Calculated properties

Q: What does MACE-MPA-0 (machine-learned potential) give for TaCu in P4/nmm?
A: The ΔHf is 0.05 eV atom⁻¹.

Task: estimate the r²SCAN result for tetragonal NbMnIr₂ in P4/mmm.
Answer: max. atomic-sphere spin moment ms 3.43 Bohr magnetons

Task: estimate the r2SCAN+U result for monoclinic La₃Al₂TiO₉ in C2/m.
Answer: E_hull 37 meV per atom and density 6.44 g/cm³

Q: What does r²SCAN give for La3Pd2Cu9 in Immm?
A: The per-atom electron population of the occupied La(5d) states is 2.5, the occupied La 5d band centre relative to EF is -2.67 eV, the per-atom electron population of the occupied La(4f) states is 0.2, the occupied La 4f band centre relative to EF is -2.23 eV, the per-atom electron population of the occupied Pd(4d) states is 9.4 and the occupied Pd 4d band centre relative to EF is -3.17 eV.

Task: estimate the r2SCAN+rVV10 with HSE06 band edges result for monolayer GaSe on a Sn (100) electrode (remark: this method failed a lab check: a barrier's change between two contacts, against spectra).
Answer: electron barrier height 0.886 eV and hole barrier height 2.10 eV

Task: estimate the r2SCAN+rVV10 result for a LaLuO₃ (100) (Pnma)/Ga₇Te₁₀ (011̄2) (R32) stack.
Answer: work of separation 0.734 J/m², minimum distance across the interface d_min 1.84 angstrom and interface dipole potential -0.569 eV

Q: What does r²SCAN give for Co3RuSb8 in P2/m?
A: The ΔHf is -0.12 eV atom⁻¹.

Q: What does r2SCAN+rVV10 give for tetragonal BiUTe in P4/nmm?
A: The small-sphere absorption in water over the 400–700 nm range is 15 μm²/μm³ and the small-sphere absorption in water over the 700–1350 nm range is 7.6 μm²/μm³.

Q: What does r²SCAN give for Cr3S4-type FeTi₂S₄?
A: The ratio of bulk to shear moduli (K/G) is 1.43, the longitudinal wave velocity is 5.95 km/s, the shear sound velocity is 3.58 km/s, the mean sound velocity vm is 3.96 km/s, the Debye temperature TD is 459 K and the minimum lattice thermal conductivity is 1.1 W m⁻¹ K⁻¹.

Q: What does Boltzmann equation in r2SCAN give for ZrGe2O6 in P42/mnm (temperature: 300)?
A: The r2SCAN direction-averaged lattice thermal conductivity κL at 300 K is 9.7 W m⁻¹ K⁻¹, the smallest principal value of the lattice thermal conductivity tensor at 300 K from the Boltzmann transport equation with r²SCAN is 9.07 W m⁻¹ K⁻¹, the ratio of maximum to minimum directional lattice thermal conductivity at 300 K from the Boltzmann transport equation with the r2SCAN functional is 1.19, the mean relative phonon linewidth at 300 K (BTE, r2SCAN) is 2.30 % and the fraction of the phonon thermal conductivity carried by interband tunneling at 300 K (r2SCAN BTE) is 8.00 %.

Q: What does HSE06 + spin-orbit coupling give for hole carriers in monoclinic Y₂SnF₈ in C2/m?
A: The Seebeck coefficient S at T = 300 K and doping concentration 1e+18 cm⁻³ is 658 μV/K, the Seebeck coefficient S at T = 300 K and doping concentration 1e+19 cm⁻³ is 460 μV/K, the Seebeck coefficient S at T = 300 K and doping concentration 1e+20 cm⁻³ is 262 μV/K and the Seebeck coefficient S at T = 300 K and doping concentration 1e+21 cm⁻³ is 79 μV/K.

Task: estimate the r²SCAN result for Sr2CaRh4As3 in P-4m2.
Answer: small-sphere absorption in water over the 400–700 nm range 17 μm²/μm³ and small-sphere absorption in water over the 700–1350 nm range 6.7 μm²/μm³

Task: estimate the HSE06 result for L12 Pt₃Ga.
Answer: atomic volume 14.8 Å3/atom
Measurements on Pt3Ga (P4/mbm) find a volume of 14.76 Å³/atom (diffraction).

Q: What does RPA+ on HSE06's orbitals give for tin interstitial migration in zinc(II) oxide (ZnO) (q = +2) (remark: this method missed its lab check)?
A: The migration energy barrier Em within the (0 0 1) plane is 1.07 eV.

Task: estimate the r²SCAN result for monoclinic La₄CuAu₂As₈ in Cm.
Answer: atomic volume 23.4 Å3/atom

Q: What does HSE06 give for Ag 3d5/2 in tetragonal SrAg₂P₄O₁₂ in P4/nbm?
A: The BE relative to the VBM is 364.23 eV.